DFT results

## Hf3Co2Si3 (Cmcm)
r²SCAN results
bulk modulus K: 178 GPa

## CaYAsSe (R3m)
r2SCAN+rVV10 results
bulk modulus K: 64 GPa

## Mg3Ru5P4 (Pm)
r²SCAN results
bulk modulus K: 173 GPa

## orthorhombic RuB2
r²SCAN results
bulk modulus K: 298 GPa
expt.: bulk modulus = 281 GPa (X-ray diffraction under pressure)

## La3Mg2Sn (Cmmm)
r²SCAN results
bulk modulus K: 40 GPa

## Cs4Cu3F10 (C2)
r²SCAN results
bulk modulus K: 32 GPa

## VO2 (C2/c)
r2SCAN+U results
bulk modulus K: 114 GPa
expt.: VO2 (monoclinic M1, P21/c): bulk modulus = 194 GPa (single crystal, 300 K, single-crystal XRD equation of state)

## Sr2Pd4As3 (I-4m2)
GGA-PBEsol results
bulk modulus K: 97 GPa

## Ti3Mn4P4 (Immm)
r²SCAN results
bulk modulus K: 128 GPa

## PaOs2 (Cmc21)
r²SCAN results
bulk modulus K: 253 GPa

## Zr2CO (I41/amd)
r²SCAN results
bulk modulus K: 214 GPa

## Y3CrPt12 (P4/mmm)
r²SCAN results
bulk modulus K: 196 GPa